First-principles data

## NbAl4 (P4/nmm)
PET-MAD corrected by r2SCAN, by thermodynamic integration results
m.p.: 1793 K
heat of fusion by a potential corrected by DFT: 139.5 kJ/mol
ΔV/V on melting (DFT-corrected MLIP): 9.9 %

## CuBe (Pm-3m)
PET-MAD corrected by r2SCAN, by thermodynamic integration results
m.p.: 1312 K
heat of fusion by a potential corrected by DFT: 33.8 kJ/mol
ΔV/V on melting (DFT-corrected MLIP): 5.5 %

## SrSc2ThO6 (Pmc21)
PET-MAD corrected by r2SCAN, by thermodynamic integration results
m.p.: 1982 K
heat of fusion by a potential corrected by DFT: 202 kJ/mol
ΔV/V on melting (DFT-corrected MLIP): 14.0 %

## CsCl-type Mg0.5Hg0.5
PET-MAD corrected by r2SCAN, by thermodynamic integration results
m.p.: 726 K
heat of fusion by a potential corrected by DFT: 9.5 kJ/mol
ΔV/V on melting (DFT-corrected MLIP): 9.7 %
experimental value: melting point = 897 K (polycrystal, heating and cooling curves)

## eta-MgZn2 (P63/mmc)
PET-MAD corrected by r2SCAN, by thermodynamic integration results
m.p.: 915 K
heat of fusion by a potential corrected by DFT: 45.0 kJ/mol
ΔV/V on melting (DFT-corrected MLIP): 8.9 %
experimental value: melting point = 863 K (C14 Laves)

## TiCu2P2 (P-3m1)
PET-MAD corrected by r2SCAN, by thermodynamic integration results
m.p.: 1386 K
heat of fusion by a potential corrected by DFT: 85.5 kJ/mol
ΔV/V on melting (DFT-corrected MLIP): 3.2 %

## AcPaO4 (R-3m)
PET-MAD corrected by r2SCAN, by thermodynamic integration results
m.p.: 2301 K
heat of fusion by a potential corrected by DFT: 123.0 kJ/mol
ΔV/V on melting (DFT-corrected MLIP): 10.1 %

## Zr5NiSb3 (P63/mcm)
PET-OMat corrected by r2SCAN, by thermodynamic integration results
m.p.: 2041 K
heat of fusion by a potential corrected by DFT: 305.1 kJ/mol
ΔV/V on melting (DFT-corrected MLIP): 9.2 %

## Ruddlesden–Popper Sr3Ti2O7 (I4/mmm)
PET-MAD corrected by r2SCAN, by thermodynamic integration results
m.p.: 1824 K
heat of fusion by a potential corrected by DFT: 223 kJ/mol
ΔV/V on melting (DFT-corrected MLIP): 30.5 %

## Zr2Ta3Si4 (P21/c)
PET-MAD corrected by r2SCAN, by thermodynamic integration results
m.p.: 2621 K
heat of fusion by a potential corrected by DFT: 501.3 kJ/mol
ΔV/V on melting (DFT-corrected MLIP): 9.0 %